[experimental] C10H8ClO2S (P-1, Z = 2, 150 K, diffraction): cell volume = 471 Å³
[experimental] VTe (NiAs type, P63/mmc, 4 atoms per cell): cell volume = 82 Å³
[experimental] GeO2 (P42/mnm, Z = 2, diffraction): cell volume = 55 Å³
[experimental] Ag3AuSe2 (fischesserite, I4132, Z = 8): cell volume = 990 Å³
[experimental] Na8SnSb4 (Fd-3m, 104 atoms per cell, diffraction): cell volume = 3250 Å³
[experimental] CdH12C4N2Cl4F4 (Pbca, 108 atoms per cell, 293 K, diffraction): cell volume = 1280 Å³
[experimental] CaH2O2 (P-3m1, Z = 1, diffraction): cell volume = 55 Å³
[experimental] C3H4O3N (P-1, 44 atoms per cell, 293 K, diffraction): cell volume = 433 Å³
[experimental] ZnGa2Se4 (defect chalcopyrite, I-4, 14 atoms per cell, 298 K, structure uncertain): cell volume = 332 Å³
[experimental] SrAl2 (Imma, 12 atoms per cell, diffraction): cell volume = 303 Å³
[experimental] PtZr (Pm-3m, 2 atoms per cell): cell volume = 36 Å³
[experimental] BaV10O15 (Cmce, 104 atoms per cell, diffraction): cell volume = 1090 Å³
[experimental] HgBa2CuO4 (Hg-1201, P4/mmm, 8 atoms per cell): cell volume = 142 Å³
[experimental] NaSi2H8O8 (Pbcn, Z = 4, diffraction): cell volume = 738 Å³
[experimental] C10H12N2O3 (P1, 27 atoms per cell, 298 K, diffraction): cell volume = 283 Å³
[experimental] Sb2S2O (P-1, 20 atoms per cell, diffraction): cell volume = 440 Å³
[experimental] Sb (Pm-3m, 1 atom, diffraction): cell volume = 32 Å³
[experimental] VCo3 (Pm-3m, 4 atoms per cell, polycrystal, X-ray diffraction): cell volume = 45 Å³
[experimental] Cr2N (hexagonal, P-31m, 9 atoms per cell): cell volume = 90 Å³
[experimental] BaSO4 (Pnma, 24 atoms per cell, powder XRD at ambient conditions): cell volume = 346 Å³
[experimental] FeH12C2N2Cl4 (Pccn, 84 atoms per cell, 150 K, diffraction): cell volume = 980 Å³
[experimental] NbN (Fm-3m, Z = 4, powder): cell volume = 85 Å³
[experimental] Na2Ca3Al2F14 (I213, Z = 4, diffraction): cell volume = 1080 Å³
[experimental] Pu3Ga (β (high temperature), partially ordered AuCu3 type, Pm-3m, 4 atoms per cell): cell volume = 91 Å³
[experimental] GdClO (P4/nmm, Z = 2, 295 K, powder X-ray diffraction): cell volume = 104 Å³
[experimental] SnI2O6F2 (P21, 22 atoms per cell, 293 K, diffraction): cell volume = 326 Å³
[experimental] HoPH5CO7 (P-1, Z = 2, 296 K, diffraction): cell volume = 314 Å³
[experimental] Sc (hcp, P63/mmc, 2 atoms per cell): cell volume = 50 Å³
[experimental] SrTl (CsCl type, Pm-3m, 2 atoms per cell): cell volume = 65 Å³
[experimental] Mo (Im-3m, 2 atoms per cell): cell volume = 31 Å³
[experimental] V2GeN (P63/mmc, Z = 2, powder XRD): cell volume = 95 Å³
[experimental] YNi3Al9 (ordered ErNi3Al9 type, rhombohedral, R32, hexagonal axes, Z = 6, single crystal, hexagonal setting, single-crystal X-ray diffraction): cell volume = 1260 Å³